Compound  Functional  Result  lab value
2H-SiC  PET-MAD-S 1.6 (machine-learned potential)  V/N 10 Å^3/atom  volume 10.34 Å³/atom (diffraction)
fluorite-type MnF2  r2SCAN+U  total magnetic moment per atom 0.0 Bohr magnetons per atom  -